DFT results

Formula & Space group & Case & Functional & Remark & Result & experiment \\
\hline
monoclinic Zn₃PI₃ & Pm & - & r²SCAN & without LO-TO splitting & highest Γ-point phonon frequency 380 cm^-1 & - \\
hexagonal IrNi₃Co₃ & P6₃/m & - & r²SCAN & - & cobalt 3d density of states at the Fermi energy per eV per cobalt atom 0.79; nickel 3d density of states at the Fermi energy per eV per nickel atom 0.95; iridium 5d density of states at the Fermi energy per eV per iridium atom 0.37 & - \\
orthorhombic Ag₂KAsO₄ & I222 & - & MACE-MPA-0 (machine-learned potential) & - & volume 16 Å³ per atom & Ag2KAsO4 (I-42m): volume = 15.42 Å³/atom (293 K, diffraction) \\
cubic PrNaTe₂ & Fd3̄m & substitutional neodymium on the praseodymium site, under the most favorable growth conditions for the defect & r²SCAN+rVV10 with HSE06 band edges & - & defect formation energy of the 0 charge state for E_F at the valence band edge 0.01 eV & - \\